Calculated properties

DFT (r2SCAN) run on Zr3Co2Au3 in P-62m finished: Weiss temperature = 150 K
r2SCAN+U run on LaCrSeO6 in P-31c finished: Weiss temperature = -59 K
r2SCAN+U run on Ag5Cu3HP4O16 in C2/c finished: Weiss temperature = -15 K
r2SCAN+U+rVV10 run on NiSbO2Cl in P21/m finished: Weiss temperature = -47 K
DFT (r2SCAN) run on NiGa2S4 in C2 finished: Weiss temperature = -81 K [measured: NiGa2S4 (phase not stated): Curie-Weiss temperature = -80 K (printed as magnitude, antiferromagnetic coupling)]
r2SCAN+U run on K2Cu3As4O12 in C2/m finished: Weiss temperature = -41 K
DFT (r2SCAN) run on ZrVCo in Imma finished: Weiss temperature = -20 K
r2SCAN+rVV10 run on Cs2MnSiS4 in Fddd finished: Weiss temperature = -44 K
r2SCAN+U run on BaV3O8 in P-1 finished: Weiss temperature = 8.6 K [measured: BaV3O8 (P21/m): Curie-Weiss temperature = -26 K (from the magnetic susceptibility, on a polycrystal)]
r2SCAN+U run on Ba3ScMo2O9 in Cm finished: Weiss temperature = -6.9 K
r2SCAN+U run on KCr(C2O4)2·2H2O in C2/m finished: Weiss temperature = -0.84 K
r2SCAN+U run on MnHP2O7 in P21/c finished: Weiss temperature = 5.7 K
DFT (r2SCAN) run on Sc3Zr3FeTe2 in P-62m (remark: With all its spins parallel, the crystal lies 32 meV per spin above this order in r2SCAN, which is far more than in the model. So its spins don't follow the model, and none of these values can be relied on) finished: Weiss temperature = 509 K